DFT results

According to DFT-PBEsol, CuInTe₂ (space group R3m, rhombohedral) has a cell volume per atom of 29.4 A^3/atom. In the lab, CuInTe2 (I-42d) shows a volume of 29.33 Å³/atom (diffraction).

At the r²SCAN+rVV10 level, K₂Nb₃Cl₉ (space group C2/m, monoclinic) shows a cell volume per atom of 24.8 A^3/atom.

At the r²SCAN+rVV10 level, RuMo₂Te₄ (space group P1, triclinic) shows a cell volume per atom of 25.2 A^3/atom.

According to DFT (LDA), CaRhP (space group P6̄m2, hexagonal) has a cell volume per atom of 18.6 A^3/atom.